Computed values

barium disilicide (space group P4_332) | evGW@r2SCAN (remark: doubtful) | calculated minimum vertical band gap: 0.330 eV; vs lab value: BaSi2 (Pnma): smallest direct gap = 1.39 eV (film, 500 nm, 295 K, direct absorption edge from photocurrent spectrum)
Zn8SeTe7 (space group P3m1), -2% biaxial strain in the (10-10) plane | DFT (PBEsol) | strain energy per atom: 6.680 meV atom⁻¹ | mean in-plane stress (negative in compression): -1.995 GPa